DFT results

Crystal  Symmetry  Case  Theory  V/N [Å³/atom]  experimental value
Ru₃Pt₅  P4/mmm, tetragonal  -  r2SCAN  14.6  -
NaCaAsO₄  Pnma, orthorhombic  -  r2SCAN  14.2  volume = 14.32 Å³/atom (173 K, diffraction)
CsAuTe  Pmma  -  r2SCAN+rVV10  38.9  volume = 39.55 Å³/atom (diffraction)
AuTaO4  I212121  -  r2SCAN  13.3  -
francium bromide  Fm3̄m, cubic  -  r2SCAN+rVV10  50.0  -
Ga₂AlB₃N₂P₄  Cm, monoclinic  biaxially strained by +1.5% in the (001) plane  PBEsol  13.3  -
K2NaLiSe2  P-4m2  -  r2SCAN  26.8  -
Sn₂As₂Te₅  P3̄m1, trigonal  -  optB86b-vdW  29.6  -